## ε-FeSi
GGA-PBEsol results
B0: 240 GPa
observed: bulk modulus = 176 GPa (B20, single crystal, single-crystal X-ray diffraction)

## LiFe3O5 (space group C2/m)
r2SCAN+U results
remark: the magnetic order is undecided
largest atom-resolved magnetic moment: 3.96 μ_B
magnetic polarization J: 0.00 T
energy of the lowest non-ferromagnetic order relative to the ferromagnetic state: -169 meV per magnetic atom

## VBrCl (space group Pc, monoclinic)
r2SCAN+rVV10 results
formation energy per atom: -1.5 eV atom⁻¹

## zinc-blende ZnSe, +0.75% biaxial strain in the (001) plane
Stillinger-Weber (force field) results
E_strained − E_unstrained: 0.738 meV per atom
mean in-plane normal stress in the tension-positive convention: 0.697 GPa

## rock-salt TiC, -0.8% biaxial strain in the (110) plane
GGA-PBEsol results
average DOS within approximately ±0.2 eV of the Fermi level: 0.149 states/eV per atom
direction-averaged Drude plasma frequency: 3.590 eV
direction-averaged ρλ: 23.90 10⁻¹⁶ Ω m²
E_strained − E_unstrained: 2.278 meV per atom
mean in-plane normal stress in the tension-positive convention: -4.705 GPa

## YHf2B6 (space group R-3m)
GGA-PBE results
remark: doubtful: it includes the strain energy of another functional's geometry
alloy formation enthalpy from the P6/mmm parent compounds YB2 and HfB2: 18.82 meV per atom

## rock-salt SrSe (space group Fm-3m)
PET-OMAD-S (machine-learned potential) results
Hill shear modulus: 26.73 GPa
VRH-averaged elastic modulus E: 65.73 GPa
elastic stiffness constant C11: 98.92 GPa
elastic stiffness constant C12: 11.27 GPa
elastic stiffness constant C44: 18.98 GPa
Poisson's ratio νH in the Hill approximation: 0.229

## ZrSnS4 (space group I-4)
GGA-PBEsol results
B0: 11 GPa

## Cd2ZnSSe2 (space group I-4m2), (100) surface, 10.5 Å film
HSE06@PBE results
surface ionization energy: 6.3 eV

## Mg6Ni23 (space group Fm-3m, cubic), double counting: fixed, kelvin: 600
PBEsol+DMFT at 600 K with a fixed double counting results
share of the density of states projected onto magnetic ions at the poorer gap edge in dynamical mean-field theory (0 if there is no gap or a wide band sets it): 0.0 %

## WSSe (space group P-6m2, hexagonal)
HSE results
computed direct band gap: 1.410 eV
observed: WSSe (alloy, P63/mmc): optical gap = 1.77 eV (1 layer, micro-photoluminescence peak)

## MgZn2O3 (space group I4/mmm, tetragonal)
SCAN results
computed band gap: 2.2 eV
observed: MgZn2O3 (alloy, P63mc): band gap = 3.99 eV (film, optical transmission)